At the DFT (r2SCAN) level, LiCa2YHf3ZrO12 [P41] shows a magnetization M of 0.00 μB/atom.
At the DFT (r2SCAN) level, ZrFe2P2 [I4/mmm] shows an interband ε2 at 3 eV of 14 and an interband ε2 at 5 eV of 11.
At the DFT (r2SCAN) level, Ca2RhZn [Amm2] shows an elastic modulus c44 of 26.3 GPa, an elastic modulus c55 of 23.9 GPa and an elastic modulus c66 of 28.4 GPa.
According to hybrid DFT (HSE06), CuAlTe2 [I-42d] has a calculated minimum direct band gap of 2.27 eV and a bandgap calculated with spin–orbit coupling (SOC) of 2.04 eV. In experiments on CuAlTe2 (I-42d), the band gap is 2.06 eV and the band gap is 2.06 eV (approximate).
At the DFT (r2SCAN) level, Al4O2(BO4)(BO3) [Cmc21] (temperature: 300) shows a c-axis κ_lat at room temperature from first-principles Boltzmann transport (r²SCAN) of 10.30 W/m·K.
At the DFT (r2SCAN) level, ordered CaS0.75Se0.25 [P4/mmm] (at p = 0.5 GPa) shows a (V − V0)/V0 of -0.814 %.
According to r²SCAN with HSE06 band edges, rhombohedral GaF3 (remark: only lower bounds) has a p-type limit of EF − EV of 0.47 eV and an EC − EF at the n-type dopability limit of -0.50 eV.
According to DFT (r2SCAN), In2S3 [Fddd] has an electronic dielectric constant of 7.17, an ε_ionic of 17.4, a refractive index of 2.68, a birefringence of 0.050, a reflectivity below the band gap of 0.208 and an electronic polarizability of 18.5 Å³ per formula unit. Experimentally, In2S3 (β, I41/amd) has an electronic permittivity of 6.5 (300 K, n-type). Experimentally, In2S3 (γ, P-3m1) has a refractive index of 2.84 (300 K, Sb-doped).
At the DFT (r2SCAN) level, K3B6O10Br [R3m] shows a K0 of 58 GPa.
At the DFT (r2SCAN) level, LaRuIr2Al4 [R-3m] shows a volume-normalised absorption cross-section of a small spherical particle in water over 400–700 nm of 18 μm²/μm³ and a volume-normalised absorption cross-section of a small spherical particle in water over 700–1350 nm of 5.8 μm²/μm³.
At the DFT-PBEsol level, K2Se5 [C2/m] shows a K0 of 22 GPa.
According to DFT (r2SCAN), Ga2(TeO3)3·3H2O [R3c] has a bulk-to-shear modulus ratio of 1.79, a speed of longitudinal sound waves of 4.32 km/s, a transverse wave speed cT of 2.44 km/s, a mean acoustic wave velocity of 2.72 km/s, a Debye temperature of 362 K and a κL,min of 1.0 W/m·K.
According to DFT (r2SCAN), Ba4Cu3Au [Pmm2] has a ⟨q_Bader⟩(Ba) of 1.04 e, a ⟨q_Bader⟩(Cu) of -0.93 e and a ⟨q_Bader⟩(Au) of -1.37 e.
At the HSE12 level, Zr27O49 [P3m1] (biaxial ε∥ = +1.6%, (11-20) plane) shows a calculated band-gap energy of 0.43 eV.
At the r²SCAN+U level, VSb3(PO4)6 [P1] shows an E_above_hull of 0.0 meV per atom, a density of 3.68 g/cm³ and a SOC-corrected formation energy of -2.217 eV per atom.
According to r²SCAN+D3(BJ), a neutral Se-on-Pt antisite (site 2 of 2) in TiPt3Se8 [P-3m1] (36-atom cell) has an average DOS within approximately ±0.4 eV of the Fermi level of 0.236 states/eV per atom.
According to DFT (r2SCAN), B2 SrO has a magnetization M of 0.00 μB/atom.
At the vdW-DF2 level, B19 TiPd [Pmma] shows a magnetization M of 0.00 μB/atom.
At the r²SCAN+rVV10 level, Na2CaPbCl6 [R3] shows a principal EFG component Vzz at the Ca site of 0.29 ×10²¹ V/m², a quadrupole asymmetry parameter for calcium of 0.00, a Ca quadrupolar coupling magnitude of 0.287 MHz, a highest-frequency Ca NQR line of 0.061 MHz, a principal EFG component Vzz at the Pb site of 3.59 ×10²¹ V/m² and a quadrupole asymmetry parameter for lead of 0.00.
At the hybrid DFT (HSE06) level, N vacancy in Hf2ON2 [P1] (site 1a at 0.74 0.49 0.95) shows a transition level ε(2+/3+) measured from the VBM of 1.54 eV, a transition level ε(2+/3+) measured down from the CBM of 1.61 eV, a transition level ε(+/2+) measured from the VBM of 1.94 eV, a transition level ε(+/2+) measured down from the CBM of 1.21 eV, a transition level ε(0/+) measured from the VBM of 3.07 eV and a donor ionization energy (0/+) of 0.09 eV.
According to DFT-PBEsol, NaO2Cl(100) surface [C2/c] (slab thickness = 8.7 Å) has a surface energy of 0.19 J m⁻².
According to DFT (r2SCAN), ScNbO4 [C2/m] has an average electron effective mass of 1.03 m_0.
At the PET-OMat-S (machine-learned potential) level, Pb3Sn2SeTe4 [I4mm] (at p = 6 GPa) shows a lowest optical-branch frequency at the BZ center (negative for an imaginary mode) of 14.57 cm-1.
At the r²SCAN+SOC level, hole transport in Sr2HfS4 [Pbam] shows a peak thermoelectric power factor per relaxation time at room temperature for a thermopower magnitude of 100 μV/K or more of 4.2 ×10¹⁰ W/(m K² s).